| Formula | Symmetry | Case | measured | Theory | Volume per atom [Å³/atom] |
|---|---|---|---|---|---|
| rocksalt NbC | - | - | volume = 11.16 Å³/atom (diffraction) | PET-MAD-S 1.6 (machine-learned potential) | 11.4 |
| monoclinic CaB2O4 | P2_1/c | - | CaB2O4 (Pccn): volume = 10.35 Å³/atom (diffraction) | HSE | 9.0 |
| ZnTe | - | (111) plane strained biaxially by +1% | unstrained ZnTe (F-43m): volume = 28.22 Å³/atom (diffraction) | GGA-PBEsol | 28.3 |
| tetragonal TiLiBO4 | I-4 | - | - | r²SCAN | 10.7 |
| half-Heusler PtTiGe | F-43m | pressure: 3 GPa | - | PET-OMAD-S (machine-learned potential) | 16.9 |
| orthorhombic WI2Br2 | Cmmm | - | - | r²SCAN+U+rVV10 | 33.2 |
| monoclinic CdGeO3 | C2/c | - | volume = 13.41 Å³/atom (diffraction) | HSE | 13.2 |
| trigonal SnGe | P-3m1 | - | - | GFN1-xTB (tight binding) | 28.5 |
| orthorhombic Tl3OI | Pnma | - | - | r²SCAN+rVV10 | 31.3 |
| hexagonal ZnS | - | - | volume = 19.81 Å³/atom (diffraction) | GGA-PBEsol | 19.2 |
| Sr2TmTaO6 | P21/c | - | volume = 13.90 Å³/atom (diffraction) | GGA-PBE | 14.1 |
| orthorhombic MnYO3 | - | - | MnYO3 (P63cm): volume = 12.41 Å³/atom (293 K, diffraction) | r²SCAN | 11.3 |
| alpha-Sn | Fd-3m | at 1.5 GPa | Sn (Fd-3m) at ambient pressure: volume = 34.19 Å³/atom (diffraction) | PET-OMat-S (machine-learned potential) | 35.4 |
| hexagonal YCsO2 | P6_3/mmc | - | - | r²SCAN | 18.5 |
| monoclinic Au3AgSc | Cm | - | - | GGA-PBEsol | 17.2 |
| Cd | Fm-3m | - | Cd (P63/mmc): volume = 21.59 Å³/atom (diffraction) | r²SCAN | 21.9 |
| antifluorite Li2Se | - | uniaxial [111] strain of +1% | unstrained Li2Se (Fm-3m): volume = 18.05 Å³/atom (diffraction) | GGA-PBE | 18.3 |
| Cu2O | Pn-3m | +1% biaxial strain in the (001) plane | unstrained Cu2O (Pn-3m): volume = 12.96 Å³/atom (diffraction) | rigid-ion Morse (force field) | 12.9 |
| Ga3AsP2 | I-4m2 | - | - | r²SCAN | 21.1 |
| rhombohedral PtHg2F6 | R-3 | - | - | HSE | 18.9 |
| tetragonal Zn2CdSSe2 | I-4m2 | - | - | GGA-PBE | 24.2 |
| D022 Al3Ta | I4/mmm | - | volume = 15.75 Å³/atom (293 K, diffraction) | r²SCAN | 15.7 |
| cubic Al4DyLa | F-43m | - | - | r²SCAN | 21.2 |
| rhombohedral Al3AsO6 | R-3 | - | - | r²SCAN+rVV10 | 10.4 |